| Compound | Space group | System | Method | Volume [Å³ per atom] | lab value |
|---|---|---|---|---|---|
| AuSbS₃ | P2₁/c, no. 14 | - | r²SCAN+rVV10 | 26 | - |
| CsAs | Cmcm, no. 63 | - | PET-OMat-S (machine-learned potential) | 40 | CsAs (P-62m): volume = 37.44 Å³/atom (diffraction) |
| CuSc₀.₁Al₀.₉O₂ | R-3m, no. 166 | randomly mixed alloy | DFT (r2SCAN) | 10 | - |
| TiRhIr | P6₃/mmc, no. 194 | - | DFT (r2SCAN) | 14 | - |
| Ta3Nb3As3Sb2P | C2 | at 4 GPa | DFT (r2SCAN) | 18 | - |
| SrCuIn₅ | P4mm, no. 99 | - | DFT (r2SCAN) | 26 | - |
| La₃Y₂LuSb₃P₃ | Cm, no. 8 | - | hybrid DFT (HSE06) | 28 | - |
| Li₅PS | P4/mmm, no. 123 | +0.8% uniaxial strain along [001] | PET-MAD-S 1.6+D3(BJ) (machine-learned potential) | 14 | - |
| Ca₂AlBiO₆ | R3, no. 146 | - | MACE-MPA-0 (machine-learned potential) | 13 | - |
| Li₄CuGaSe₄ | P2₁/m, no. 11 | - | DFT (r2SCAN) | 19 | - |
| θ-Al₂O₃ | C2/m, no. 12 | - | DFT (r2SCAN) | 9 | volume = 9.37 Å³/atom (diffraction) |
| Ni₅Rh₆Ga | Immm, no. 71 | - | DFT (r2SCAN) | 13 | - |
| Rb2As2Se3S | P1 | - | r²SCAN+rVV10 | 32 | - |
| Ti₄Cd₃ | I4/mmm, no. 139 | - | DFT-PBEsol | 18 | - |
| MgAgGaSe₃ | Cm, no. 8 | - | DFT-PBEsol | 25 | - |
| Ca₂Cu₂PAs | P-6m2, no. 187 | - | PET-MAD-S 1.6 (machine-learned potential) | 19 | - |
| Ca₄Pd₅PtP₆ | Immm, no. 71 | - | DFT (r2SCAN) | 18 | - |
| Pt₅AlGe | P4/mmm, no. 123 | - | optB88-vdW | 16 | - |
| RbMnPS4 | I4/mcm | - | r²SCAN+rVV10 | 30 | - |
| Ba3Ta2MoO9 | P-3m1 | - | r²SCAN+U | 14 | - |
| Ca3TbTi4O12 | Pm | - | r²SCAN+U | 11 | - |
| Ca₆SbP₅ | P31m, no. 157 | - | hybrid DFT (HSE06) | 26 | - |
| MnInCrS₄ | Imma, no. 74 | - | DFT (r2SCAN) | 20 | - |
| RbBe2BO3F2 | R32 | - | PET-OMAD-S (machine-learned potential) | 13 | volume = 12.53 Å³/atom (293 K, diffraction) |